First-principles data

Q: What does GAM give for La4PtPS2 (P2/m) (remark: doubtful: it includes the strain energy of another functional's geometry)?
A: The formation energy per atom is -1.30 eV atom⁻¹.

Task: estimate the r²SCAN result for Zn₂SnSiAs₄ (#82).
Answer: CBM shift per unit temperature at 300 K excluding lattice expansion -0.13 meV/K, zero-point renormalization of the conduction band minimum at fixed lattice parameters -17 meV and conduction band edge shift at 300 K (fixed lattice) -46 meV

Task: estimate the r²SCAN result for Pd₂B (#58).
Answer: magnetic moment per atom 0.00 μB per atom

Q: What does PBEsol+D3 give for cubic BaSi₂?
A: The volume per atom is 24.4 Å3/atom.
In the lab, BaSi2 (P-3m1) shows a volume of 25.20 Å³/atom (diffraction).

Q: What does r2SCAN+rVV10 give for melt-quenched amorphous B₅₉N₄₁ (density 3.317 g/cm³) (remark: a learned potential made the glass)?
A: The Young's modulus of elasticity is 678.722 GPa, the CN_avg is 4.212, the average nearest-neighbor bond length is 1.586 angstrom, the energy of formation ΔE_f is -0.602 eV atom⁻¹ and the pressure (−Tr(σ)/3) is 27.558 GPa.

Task: estimate the r2SCAN+rVV10 result for BaPtCuBi₂ (#11).
Answer: mean ε2 over 800–2500 nm (interband only, no Drude term) 27

Task: estimate the r²SCAN result for ScZn₂In (#40).
Answer: lightness in the CIE L*a*b* color space 80, color coordinate a* 1, colour coordinate b* 1 and CIELAB chroma 2

Q: What does r²SCAN give for Ta₂Mo₄C₃ (#12) (biaxially strained by -2.4% in the (001) plane)?
A: The density of states within about 0.2 eV of the Fermi energy is 0.391 states/eV per atom, the strain energy is 24.11 meV/atom and the direction-averaged in-plane stress σ_ip (positive for tension) is -13.10 GPa.

Q: What does r2SCAN+rVV10 give for Rb₂Cu₂ThSe₄ (#12)?
A: The energy above the ground-state hull is 0.0 meV/atom, the E_coh per atom is 4.32 eV atom⁻¹, the density is 5.87 g/cm³ and the ΔE_f with SOC is -1.306 eV atom⁻¹.

Task: estimate the r²SCAN result for CsNa2Cl3·2H2O (C2/c).
Answer: r2SCAN E_g w/o SOC 5.59 eV

Q: What does revPBE+D3 give for rock-salt HfC (#225)?
A: The formation energy per atom is -1.01 eV atom⁻¹.
Experimentally, HfC (Fm-3m) has a formation enthalpy of -208 kJ/mol (NaCl-type).

Q: What does r2SCAN+rVV10 give for CuP₄Se₄I (#64)?
A: The phonon cut-off frequency ν_max is 447 cm-1, the first moment of the normalized phonon density of states is 201 cm-1, the θ_D (from mean phonon frequency) is 387 K, the maximum phonon gap is 57 cm-1, the zero-point vibrational energy is 37.5 meV/atom and the gravimetric heat capacity at constant volume (298 K) is 0.356 J/(g K).

Q: What does the study of adsorption in HSE06+D4 (starting from r2SCAN's structures) give for the (101) surface of marcasite-type RuP2 (Pnnm)?
A: The E_ads of CO (HSE06+D4) is -2.08 eV.

Q: What does r²SCAN give for Li₃Mn₂(P₂O₇)₂ (#1)?
A: The magnetic moment per atom is 0.39 μB per atom.

Task: estimate the GGA-PBEsol result for K2YBiS4 (P2/m) (+2.25% uniaxial strain along [100], other dimensions held).
Answer: calculated lowest direct band-gap energy E_dir 2.252 eV

Task: estimate the r²SCAN result for interstitial oxygen in melt-quenched amorphous Si₀.₄N₀.₄O₀.₂ (⟨…⟩ over sites) (remark: the same calculation in HSE06 failed its lab check in oxides; a learned potential made the glass).
Answer: (+/0) defect level above the top of the valence band 0.07 eV, (0/-) defect level above the top of the valence band 1.04 eV, (-/2-) defect level above the top of the valence band 1.09 eV and (0/2-) defect level above the top of the valence band 1.06 eV